First-principles data

With hybrid DFT (HSE06), we obtain for Ta2W2Ag (I4/mmm) (fixed Ta2W2Ru cell) a lowest optical phonon frequency at Γ (imaginary shown as negative) of 110.7 cm-1.
With DFT (r2SCAN), we obtain for Y5Pd2In4(110) (Pbam) (terminated by 2 In over Pd and, on the other side, terminated by In over Y) an avg. surface energy γ_s of 1.23 J m-2 and a tensile surface stress averaged over both faces and all in-plane directions of 0.8 N/m.
With LAK, we obtain for PbZn4Te2Se3 (Cm) (remark: doubtful: it includes the strain energy of another functional's geometry) a formation enthalpy of -0.66 eV per atom.
With SevenNet-l3i5 (machine-learned potential), we obtain for Ag4SiGeSe6 (Cm) a formation enthalpy of -0.23 eV per atom.
Calculations on ZnHCl (P2_1/c) with r2SCAN+rVV10 yield a conduction-band effective mass of 0.44 m0.
Calculations on the Hf (0001)/Li3Sb (111) interface with r2SCAN+rVV10 with HSE06 band edges (remark: this method failed a lab check: a barrier's change between two metals on one substrate) yield an E_c − E_F at the interface of -0.15 eV and an E_F − E_v at the interface of 1.17 eV.
Calculations on a neutral interstitial Li atom in Ag3As2O8 (P-1) (26-atom cell, chemical potentials of the pure elements) with PET-OMAD-S (machine-learned potential) yield a formation energy E_f of -3.63 eV.
With HSE06+SOC, we obtain for Au7P10I (P-31m) a 600 K conductivity-to-relaxation-time ratio (undoped) of 0.0029 ×10¹⁸ per Ω m s and a 900 K conductivity-to-relaxation-time ratio (undoped) of 0.069 ×10¹⁸ per Ω m s.
With r2SCAN+rVV10, we obtain for Y3GaTe2 (C2/m) a formation enthalpy of -1.34 eV per atom.
Calculations on Sr6AgN (C2/m) with DFT-PBEsol yield a Debye characteristic temperature from elastic data of 164.3 K.
With r2SCAN+rVV10, we obtain for C20H17F5N2O2 (P1) a Pugh's ratio B/G of 1.99, a P-wave velocity V_P of 3.45 km/s, a transverse speed of sound of 1.89 km/s, a mean sound speed of 2.11 km/s, a θ_D of 299 K and a minimal lattice thermal conductivity (k_min) of 0.91 W m-1 K-1.
With r2SCAN+rVV10, we obtain for Pt3MoSe2Te6 (P3m1) a unit cell dimension a of 3.698 Å, a c-axis lattice parameter of 25.03 Å, a density ρ of 8.987 g cm⁻³ and an average nearest-neighbor distance ⟨d_NN⟩ of 2.677 Å.
With DFT-PBEsol, we obtain for HfIr3 (Pm-3m) a bulk modulus B_0 of 307 GPa. In experiments on it, the bulk modulus is 297.9 GPa (sound velocity).
With DFT-PBEsol, we obtain for In6ZnGeN8 (P-42m) a lowest optical phonon frequency at Γ (imaginary shown as negative) of 88.52 cm-1.
With r2SCAN+U, we obtain for K2Mn3V2O8(CO3) (P6_3/m) a density of states effective mass for electrons of 13 m0, a N_c at 300 K of 1.2e+21 cm^-3, a splitting between the lowest CB and the next like-spin CB of 0.01 eV, a hole effective mass of 4.8 m0, a DOS effective mass m*_DOS (holes) of 4.9 m0 and an effective density of states at the valence band edge at 300 K of 2.7e+20 cm^-3.
With r2SCAN with HSE06 band edges, we obtain for a Se vacancy in Cu2SiSe3 (Cc) (4a site at x = 0.38, y = 0.42, z = 0.12, growth conditions giving the lowest defect formation energy) (remark: further charges may be stable) a formation energy (E_F = E_g/2) of 1.56 eV.
Calculations on electron carriers in praseodymium oxytelluride (I4/mmm) with hybrid DFT (HSE06) yield a S at carrier concentration 1e+18 cm⁻³ and T = 300 K of -718 μV/K, a S at carrier concentration 1e+19 cm⁻³ and T = 300 K of -520 μV/K, a S at carrier concentration 1e+20 cm⁻³ and T = 300 K of -320 μV/K and a S at carrier concentration 1e+21 cm⁻³ and T = 300 K of -111 μV/K.
Calculations on Sr4SCl6 (P4_2/nmc) with r2SCAN+rVV10 shifted to the HSE06 gap yield a long-wavelength limit of the optical refractive index n_∞ of 1.73, a high-frequency relative permittivity of 2.99, an optical constant n at 589 nm of 1.76, a zero-frequency electronic birefringence Δn(0) of 0.007, a birefringence at 589 nm of 0.007 and a ν_d of 36.
With DFT (r2SCAN), we obtain for K2GdIrO6 (Fm-3m) a Gd 5d partial density of states at the Fermi level per eV per Gd atom of 0.088, a Gd 4f partial density of states at the Fermi level per eV per Gd atom of 0.041, an Ir 5d partial density of states at the Fermi level per eV per Ir atom of 1.57 and an O 2p partial density of states at the Fermi level per eV per O atom of 0.45.
Calculations on V2AlZn2 (P1) with WC (remark: doubtful: it includes the strain energy of another functional's geometry) yield a mixing enthalpy with respect to C2/m V2Al3 and C2/m V2Zn3 of 22.61 meV atom⁻¹.
With DFT (r2SCAN), we obtain for osmium ditelluride (Pnnm) a Pugh's ratio B/G of 1.52, a P-wave velocity V_P of 4.79 km/s, a transverse speed of sound of 2.84 km/s, a mean sound speed of 3.14 km/s, a θ_D of 328 K and a minimal lattice thermal conductivity (k_min) of 0.72 W m-1 K-1.
Calculations on Rh2SbO6 (P42/mnm) with DFT (r2SCAN) (remark: metallic, and in good metals electrons carry most of the heat) yield a Pugh's ratio B/G of 2.45, a P-wave velocity V_P of 7.23 km/s, a transverse speed of sound of 3.72 km/s, a mean sound speed of 4.16 km/s, a θ_D of 559 K and a minimal lattice thermal conductivity (k_min) of 1.7 W m-1 K-1.
Calculations on ZrTiAu6 (C2/m) with DFT (r2SCAN) yield a modulus of rigidity (G) of 39.1 GPa, a Young's modulus of 108 GPa, a Poisson ratio of 0.38, a density ρ of 15.5 g cm⁻³, a bulk modulus −V(∂P/∂V) of 157 GPa and a universal elastic anisotropy index of 2.0.
With full matrix elements in PBEsol, on HSE06's bands, we obtain for CsZnP (P63/mmc) an electron mobility calculated with full electron–phonon matrix elements of 130 cm² V⁻¹ s⁻¹.